Laboratory data

Q: What cell volume V has been measured for Ti3Sn (hexagonal D0_19, P63/mmc, 8 atoms per cell, literature value)?
A: 144.4 Å³.

Q: What cell volume V has been measured for ScRe2 (P63/mmc, Z = 4, diffraction)?
A: 206.7 Å³.

Q: What cell volume V has been measured for ErPt (Pnma, 8 atoms per cell, polycrystal, diffraction)?
A: 169.3 Å³.

Q: What cell volume V has been measured for TlNdSe2 (α-NaFeO2 type, R-3m, hexagonal axes, 12 atoms per cell)?
A: 372.9 Å³.

Task: give the experimental result for NiRh2Se4 (C2/m, 14 atoms per cell, diffraction).
Answer: cell volume V 248.5 Å³

Q: What cell volume V has been measured for C5H10O3N2 (P212121, 80 atoms per cell, 50 K, diffraction)?
A: 688.6 Å³.

Task: give the experimental result for C8H5NO8U (C2/c, 92 atoms per cell, 298 K, diffraction).
Answer: cell volume V 1078 Å³

Q: What cell volume V has been measured for CsB5H8O12 (C2/c, 104 atoms per cell, diffraction)?
A: 1173 Å³.

Q: What cell volume V has been measured for CsPH3O3F (P21/c, Z = 4, diffraction)?
A: 499.1 Å³.

Task: give the experimental result for WS2 (P63/mmc, Z = 2, single crystal, X-ray diffraction).
Answer: cell volume V 106.6 Å³

Q: What cell volume V has been measured for NdRhIn (Fe2P type, P-62m, Z = 3)?
A: 198 Å³.

Q: What cell volume V has been measured for La2Co3Ge5 (orthorhombic U2Co3Si5 type, Ibam, 40 atoms per cell, powder X-ray diffraction)?
A: 703.8 Å³.

Task: give the experimental result for C2H4ON4 (P21/c, Z = 4, 100 K, diffraction).
Answer: cell volume V 440.7 Å³

Task: give the experimental result for Ba2MnWO6 (cubic double perovskite, Fm-3m, 40 atoms per cell, 2 K, neutron powder diffraction).
Answer: cell volume V 548.8 Å³

Q: What cell volume V has been measured for C4H6I (C2/c, 88 atoms per cell, 143 K, diffraction)?
A: 1073 Å³.

Task: give the experimental result for Tm2NiAs2 (P63/mmc, Z = 2, diffraction).
Answer: cell volume V 198.5 Å³